Simulation summary

Fe2AcYO6 [Cm] by r²SCAN+U → calculated band gap 2.6 eV
CuPd5 [C2/m] by r2SCAN → Drude plasma frequency 5.33 eV, rms band velocity at the Fermi level 3.72 ×10⁵ m/s, product of resistivity and mean free path 8.57 ×10⁻¹⁶ Ω m², ħω_p,min 4.90 eV, maximum plasma energy ħω_p 5.68 eV, resistivity–mean free path product along the best axis 7.50 ×10⁻¹⁶ Ω m²
Cu2CdSnS4(001) covered by KTaO3(100) by r²SCAN+rVV10 → W_sep 0.556 J/m², minimum interfacial distance 1.98 Å, interfacial dipole shift -2.49 eV
C6H6ClNO2 [P21/m] by r²SCAN+rVV10 → atomic volume 10 Å3/atom [experiment: volume = 11.04 Å³/atom (293 K, diffraction)]
LuVSi [P-62m] by r2SCAN → max. atomic moment 2.16 Bohr magnetons, magnetisation μ0M 0.00 T, absolute DOS spin polarization at EF 0.00 %, energy by which FM order is favored over the best competing order -160 meV per magnetic atom
PtNbCuS4 [I-4], (1 2 1) facet by r2SCAN → surface energy 0.5 J/m²
C4H12Cl9NW3 [P-3m1] by r²SCAN+rVV10 → cohesive energy with SOC 3.99 eV/atom
C11H15NO2 [P21] by r²SCAN+rVV10 → DOS effective mass md* of the conduction band 4.0 m₀, NC (300 K) 2e+20 per cm³, energy difference between the first and second conduction bands 0.15 eV, effective hole mass 14 m₀, mdh* 10 m₀, effective density of states in the valence band at 300 K 7.9e+20 per cm³
Ra2AsI [R-3m] by r²SCAN+rVV10 → convex hull distance ΔE_hull 0.0 meV atom⁻¹, cohesive energy per atom 3.59 eV/atom, ρ_calc 6.03 g/cm^3, formation energy per atom including spin-orbit coupling -1.619 eV/atom
Cs2U2ZrSe6 [C2/m] by r²SCAN+rVV10 → magnetisation μ0M 0.19 T, P(EF) 100 %
NiZnTe3O8 [C2] by HSE06 → maximum absolute local magnetic moment on Ni (atomic-sphere integration) 1.72 Bohr magnetons
Mg3V2O8 [Cmce] by HSE06 → calculated smallest direct band-gap energy Eg,dir 5.11 eV, ρ_calc 3.51 g/cm^3, ΔE vs. competing phases -21 meV atom⁻¹ [experiment: optical gap = 3.85 eV (fundamental absorption boundary, optical absorption), density = 3.473 g/cm³ (orthorhombic, calculated from X-ray cell)]
Re5B6 [P63/mmc] by r2SCAN → atomic volume 10 Å3/atom
Y(0001)/single-layer BiOI junction by r²SCAN+rVV10 (remark: the sheet didn't stay whole) → work of separation without relaxation 1.341 J/m², interlayer distance 2.631 Å, contact work function 3.421 eV, vacuum level with the sheet relative to that without it 0.702 eV
SnBeP2 [I-42d] by r2SCAN → ρ_calc 3.96 g/cm^3, ΔE vs. competing phases 5 meV atom⁻¹, cohesive energy per atom 3.75 eV/atom
chalcomenite (CuSeO3·2H2O) by r²SCAN and HSE06 → elastic tensor component C44 17.6 GPa, elastic tensor component C55 22.6 GPa, elastic tensor component C66 32.9 GPa
Ca5Li2F12 [C2/m] by r2SCAN → convex hull distance ΔE_hull 67 meV atom⁻¹, cohesive energy per atom 5.22 eV/atom, ρ_calc 2.95 g/cm^3
Sc4Ru [I4/m] by PET-MAD-S 1.6 (machine-learned potential) → min. optical phonon freq. at Γ (imag. as negative) 102.0 cm⁻¹
SnGa4Ag5 [C2/m] by r2SCAN → D(EF) 0.32 per eV per atom
Ge4TeSe3 [R3m] by r²SCAN+rVV10 → Vzz(Te) 2.52 ×10²¹ V/m², (Vxx − Vyy)/Vzz at the Te site 0.00, Vzz(Se) -5.50 ×10²¹ V/m², (Vxx − Vyy)/Vzz at the Se site 0.58
Ag4HfSc3 [P4/mmm] by r2SCAN → ρ_calc 7.802 g/cm^3, mean nearest-neighbour distance 2.947 Å, a-axis lattice constant 3.388 Å, c lattice constant 13.81 Å, average distance from the Ag site to its 8 nearest neighbors 2.953 Å
La3YAl2 [Pmc21] by r2SCAN → Vzz(Y) 1.67 ×10²¹ V/m², (Vxx − Vyy)/Vzz at the Y site 0.30
Pb4Zr3TiO12 [Pm] by HSE06 → calculated band gap 3.9 eV
zinc metasilicate [Amm2], on the lattice of ZnGeO3 by PBEsol → min. optical phonon freq. at Γ (imag. as negative) 138.8 cm⁻¹
magnesium hexafluorozirconate [Fm-3m], ion: Mn2+ by r²SCAN+U, scaled to measurement → Eem(Mn²⁺) from r²SCAN+U 2.09 eV
Pb4As3 [R-3m] by r²SCAN+rVV10 → calculated band gap 0.0 eV
AgCu4Ca2Ge3 [P-4m2] by r2SCAN → R(450 nm) 48 %, R(550 nm) 56 %, R(633 nm) 66 %, R(650 nm) 66 %
AlZn4Pd5 [P4/mmm] by r2SCAN → calculated band gap 0.0 eV
Cs2SiAs2 [Ibam] by r²SCAN with spin–orbit coupling → Seebeck coefficient S of the undoped material at 900 K -100 μV/K
MoN2F4 [P-1] by r²SCAN+rVV10 → min. optical phonon freq. at Γ (imag. as negative) 24.68 cm⁻¹
MgCuZn4 [Pmma] by r2SCAN → copper 3d occupation number per atom 9.8, occupied Cu 3d band center relative to the Fermi level -3.48 eV, zinc 3d occupation number per atom 10, occupied Zn 3d band center relative to the Fermi level -7.72 eV
Sr2Ni2In3Sn3 [C2] by PBEsol → speed of sound (longitudinal, polycrystalline) 3.699 km/s, shear sound speed (polycrystalline) 1.889 km/s, Debye temperature from elastic wave velocities 219.0 K